Within r²SCAN+D4, GeSiF8 in P-421m is found to have an atomic volume of 15.0 Å³ per atom.
defect chalcopyrite CdGa2Te4 was studied in DFT-PBE, where its atomic volume equals 33.7 Å³ per atom. As measured, it has a volume of 31.32 Å³/atom (diffraction).
Rb2PoI6 in I4/m was studied in r²SCAN+rVV10, where its atomic volume equals 43.7 Å³ per atom.
YZn3N3 in P63/mmc was studied in hybrid DFT (HSE06), where its atomic volume equals 12.3 Å³ per atom.
SrBeWO5 in C2/c was studied in r²SCAN+U, where its atomic volume equals 12.1 Å³ per atom.
Within DFT-PBE, Cs4RbGdSe4 in Pmmn is found to have an atomic volume of 50.2 Å³ per atom.
Within DFT-PBEsol, alpha-MoB2 in P6/mmm (under an applied pressure of 16 GPa) is found to have an atomic volume of 8.2 Å³ per atom. Measurements on MoB2 (P6/mmm) at ambient pressure find a volume of 8.27 Å³/atom (diffraction).
NiTcO2(OH)2 in Fdd2 was studied in DFT (r2SCAN), where its atomic volume equals 8.3 Å³ per atom.
inverse perovskite Pr3InN was studied in DFT-PBE, where its atomic volume equals 26.4 Å³ per atom. In the lab, it shows a volume of 25.14 Å³/atom (diffraction).
Within r²SCAN+rVV10, InNb6S8 in P-3 is found to have an atomic volume of 18.1 Å³ per atom.
rock-salt CaTe in Fm-3m was studied in DFT (LDA), where its atomic volume equals 30.0 Å³ per atom. As measured, it has a volume of 31.93 Å³/atom (diffraction).
Within r²SCAN+rVV10, Np2Se5 in P42/nmc is found to have an atomic volume of 23.1 Å³ per atom. In the lab, Np2Se5 (P42/nmc) shows a volume of 22.57 Å³/atom (100 K, diffraction).